formula  space group  theory  result  measured
SnAlK  P4/nmm, #129  r2SCAN meta-GGA  intrinsic (phonon-limited) resistivity along the easy transport direction at 300 K 39.95 μΩ-cm; resistivity anisotropy ρ<sub>max</sub>/ρ<sub>min</sub> 265.45; r2SCAN electron-phonon resistivity at 77 K in the Ziman approximation 11.92 μΩ-cm; temperature coefficient of the phonon-limited resistivity at 300 K in r2SCAN 0.35 % per K; Drude momentum relaxation time at T = 300 K calculated with r²SCAN 10.5 fs; unscreened plasma frequency ω<sub>p</sub> from the r²SCAN functional 2.78 eV  -
AgPt<sub>2</sub>Sm<sub>2</sub>  P4/mbm, #127  r2SCAN meta-GGA  density ρ 11.81 g/cc; E<sub>compound</sub> − E<sub>competing</sub> phases 36 meV per atom; electronic density of states at the Fermi level N(E<sub>F</sub>) 0.54 per eV per atom  -
NiAs-type cobalt monoarsenide  -  DFT (PBEsol)  volume per atom 13.2 A^3/atom  CoAs (Cmcm): volume = 13.43 Å³/atom (diffraction)
ZnNa<sub>6</sub>Ge<sub>2</sub>  C2/m, #12  r2SCAN meta-GGA  density ρ 2.60 g/cc; E<sub>compound</sub> − E<sub>competing</sub> phases -18 meV per atom; atomization energy per atom 1.90 eV per atom; electronic density of states at the Fermi level N(E<sub>F</sub>) 0.01 per eV per atom  -
K<sub>2</sub>SbBr<sub>6</sub>  P2<sub>1</sub>/c, #14  r2SCAN meta-GGA  density ρ 3.70 g/cc; atomization energy per atom 2.59 eV per atom; electronic density of states at the Fermi level N(E<sub>F</sub>) 0.62 per eV per atom  -
Li2VIO7  P-1  r2SCAN+U  density ρ 3.86 g/cc  -
Li4Eu3Sb4  Immm  r2SCAN meta-GGA  max. atomic moment 6.87 μ_B; μ<sub>0M</sub> 0.89 T; absolute spin polarisation at the Fermi level 82 %; energy of the lowest non-ferromagnetic order relative to the ferromagnetic state 5 meV per magnetic atom  -
Ti2N2IBr  P2/c  r2SCAN+rVV10  B<sub>0</sub> 45 GPa  -
ZrNiSe<sub>2</sub>  P3m1, #156  r2SCAN meta-GGA  density ρ 6.54 g/cc; E<sub>compound</sub> − E<sub>competing</sub> phases 76 meV per atom; atomization energy per atom 4.96 eV per atom; electronic density of states at the Fermi level N(E<sub>F</sub>) 0.03 per eV per atom  -
Sr2CaNbN3  P21/m  r2SCAN meta-GGA  formation energy from the elements -1.10 eV per atom  -
thallium monofluoride  P4/nmm, #129  DFT (PBE)  magnetic moment per atom 0.00 μB per atom  -
KIrB  P4/nmm  DFT (PBEsol)  calculated E<sub>g</sub> 0.00 eV  -